r2SCAN+rVV10 predicts that PbReO4F [C2/m] has a field gradient Vzz (F) of 5.16 ×10²¹ V/m² and a field gradient's asymmetry (F) of 0.55. vdW-DF-C09 gives Pt3TeS5 [Cm] (under uniaxial strain of +3% in the [010] direction) a density of states within about 0.2 eV of the Fermi level of 0.167 states/eV per atom, an energy relative to the unstrained cell of 7.692 meV/atom and a uniaxial stress, positive in tension of 4.351 GPa. DFT (r2SCAN) predicts that BaSr2Ca [Fm-3m] has a bulk over shear modulus of 1.53, a longitudinal sound speed of 2.90 km/s, a transverse sound speed of 1.72 km/s, a mean sound speed of 1.90 km/s, a Debye temperature of 150 K and a minimum lattice thermal conductivity of 0.25 W/(m K). DFT (r2SCAN) gives NiGeTe [P21/c] a plasma frequency of 2.20 eV, a rms Fermi velocity of 3.89 ×10⁵ m/s, a resistivity times mean free path of 41.6 ×10⁻¹⁶ Ω m², a lowest plasma frequency of 2.05 eV, a highest plasma frequency of 2.32 eV and a resistivity times mean free path along best axis of 37.1 ×10⁻¹⁶ Ω m². r2SCAN with HSE06 band edges gives an antimony-site vacancy (V_Sb) in CdSbS2Cl [Pnma] (remark: further charges may be stable) a transition level above valence band (+3/+1) of 0.35 eV, a transition level below conduction band (+3/+1) of 2.06 eV, a transition level above valence band (+1/-1) of 1.08 eV, a transition level below conduction band (+1/-1) of 1.33 eV, a transition level above valence band (-1/-3) of 1.08 eV and a transition level below conduction band (-1/-3) of 1.33 eV. DFT (r2SCAN) gives CrN [Cmcm] a mean electron mass of 1.10 m_e. r2SCAN + spin-orbit coupling gives holes in SeS2 [P1] a highest power factor over relaxation time (300 K) of 11 ×10¹⁰ W/(m K² s), a highest power factor over relaxation time (600 K) of 25 ×10¹⁰ W/(m K² s) and a highest power factor over relaxation time (900 K) of 39 ×10¹⁰ W/(m K² s). DFT (r2SCAN) predicts that Ti6ZnTe2 [P-62m] has an interband ε2 (3 eV) of 13 and an interband ε2 (5 eV) of 8.3. DFT (r2SCAN) predicts that BaYCuS3 [P21/m] has a bulk modulus of 57 GPa. r2SCAN+rVV10 gives an YOI/WSeTe heterobilayer a binding energy of 13.4 meV/Å², a spacing of 3.93 Å and an interface dipole of -0.0935 eV. DFT (r2SCAN) predicts that Ba2CrN3 [P-1] has a static permittivity of 19.5. DFT (LDA) predicts that sulfur-site chlorine (Cl_S) in NaCNS [Pnma] (1 in every 8 substituted) has a net spin moment of the cell of 1 μB and a largest spin moment on one atom of 0.429 μB. r2SCAN+rVV10 gives Ba3ReN4Br [Pnma] a volume of 21.9 Å³/atom. DFT (r2SCAN) predicts that a neutral Si vacancy in Ag6SiO4(SO4) [I41/amd] (Si-rich) has a unrelaxed formation energy of 13.52 eV. r2SCAN shifted to the HSE06 gap gives Na3Mn2SbS6 [C2/m] a theoretical onset above band gap of 0.09 eV, an onset of direct absorption at 10 per μm of 1.49 eV, a direct absorption at 589 nm of 1.5 per μm and an efficiency of an ideal solar cell 0.5 μm thick by direct absorption of 25.1 %. DFT (r2SCAN) predicts that Heusler Co2ZrSn [Fm-3m] has a volume of 15.3 Å³/atom. As measured, Co2ZrSn (Fm-3m) has a volume of 15.13 Å³/atom (diffraction).